Simulation summary

Task: estimate the DFT (r2SCAN) result for La3NiRh8 (R-3m).
Answer: states at the Fermi level 0.90 per eV per atom

Task: estimate the DFT (r2SCAN) result for the (110) surface of perovskite-type BPrRh3 (top layer half a plane of Rh, then PrRhB).
Answer: work function 3.7 eV

Q: What does HSEsol give for IO2PbSb (P21/m, No. 11)?
A: The computed smallest direct gap is 3.154 eV and the hole mass (harmonic mean over directions) is 1.050 m_e.
Measurements on IO2PbSb (alloy, I4/mmm) find a band gap of 2.48 eV (UV/Vis diffuse reflectance).

Task: estimate the DFT (r2SCAN) result for Ni3Pt2Rh (P4/mmm, No. 123).
Answer: states at the Fermi level 0.94 per eV per atom

Q: What does DFT (r2SCAN) give for SrGaPaO5 (C2/c)?
A: The distance to the next valence band is 0.09 eV.

Task: estimate the DFT (r2SCAN) result for post-perovskite calcium tin oxide.
Answer: highest mode slope 6.2 cm-1/GPa, highest mode Gruneisen parameter 1.32, least Gruneisen parameter of modes from 50 cm-1 0.7 and bulk modulus 148 GPa
When CaSnO3 (GdFeO3-type perovskite, Pnma) is measured, the bulk modulus is 163 GPa (isothermal, from high-pressure compression).

Q: What does GLLB-SC give for Cl2FSn (I4/mmm, No. 139) (at a pressure of 6 GPa)?
A: The computed band gap is 1.3 eV.

Task: estimate the DFT (r2SCAN) result for Hf5FeRu4 (P4/mmm).
Answer: magnetic moment 0.0 μB per atom

Task: estimate the DFT (r2SCAN) result for Dy4Ge4InNi2 (C2/m, No. 12).
Answer: mean interband ε2 from 800 to 2500 nm 25

Q: What does DFT (r2SCAN) give for AlCo6Mn5 (Cmmm, No. 65)?
A: The shear modulus is 126 GPa and the Young's modulus is 314 GPa.

Task: estimate the PBE0 result for hafnium on the indium site complexed with interstitial fluorine (Hf_In–F_i) in IGZO (P2/m, No. 10) (compositionally ordered alloy) (remark: Hf_In–F_i(+2) can rearrange into a lower defect; Hf_In–F_i can rearrange into a lower defect; F_i(+1) can rearrange into a lower defect; F_i can rearrange into a lower defect).
Answer: binding energy (positive if they attract) (Hf_In(+1) + F_i(+1) → Hf_In–F_i(+2)) 0.01 eV

Q: What does DFT (r2SCAN) give for BeCdSe2 (Pna21, No. 33)?
A: The static dielectric constant is 9.